Calculated properties

Task: estimate the r2SCAN result for Th2Ni17-type Lu2Fe17 [P63/mmc].
Answer: V/N 13.5 Å³/atom

Q: What does MS1 give for ScAgPtZn [F-43m]?
A: The V/N is 16.4 Å³/atom.

Q: What does SOGGA11 give for Ga2AlSbAs2 [Cm]?
A: The V/N is 24.8 Å³/atom.

Q: What does GFN1-xTB (tight binding) give for In5AlP5Sb [Pmm2] (+1% uniaxial strain along [100])?
A: The V/N is 26.5 Å³/atom.

Task: estimate the r2SCAN result for KTlF4 [P31].
Answer: V/N 16.0 Å³/atom

Q: What does PBEsol give for TaNb3N4 [Cmm2]?
A: The V/N is 10.7 Å³/atom.

Q: What does PBEsol give for ilmenite CdSnO3?
A: The V/N is 13.1 Å³/atom.

Q: What does r2SCAN give for Ca3AgGa2 [P4/mmm]?
A: The V/N is 24.5 Å³/atom.

Q: What does HISS give for Hf2CuIn [P4/mmm]?
A: The V/N is 19.2 Å³/atom.

Task: estimate the HSEsol+SOC result for CuGaSeTe [I212121].
Answer: V/N 24.0 Å³/atom

Task: estimate the r2SCAN result for LaMg2In [F-43m].
Answer: V/N 26.2 Å³/atom

Q: What does GFN1-xTB (tight binding) give for GaAl4BP6 [Cm]?
A: The V/N is 19.9 Å³/atom.

Q: What does r2SCAN give for TlSbF6 [R-3m]?
A: The V/N is 16.7 Å³/atom.

Task: estimate the HISS result for NiSn [P63/mmc].
Answer: V/N 16.6 Å³/atom
As measured, NiSn (P63/mmc) has a volume of 18.18 Å³/atom (diffraction).

Task: estimate the r2SCAN+rVV10 result for BaSrMgAs2 [Cmc21].
Answer: V/N 30.3 Å³/atom

Task: estimate the LDA result for ordered PbGe0.5Sn0.5 [Pmm2].
Answer: V/N 32.2 Å³/atom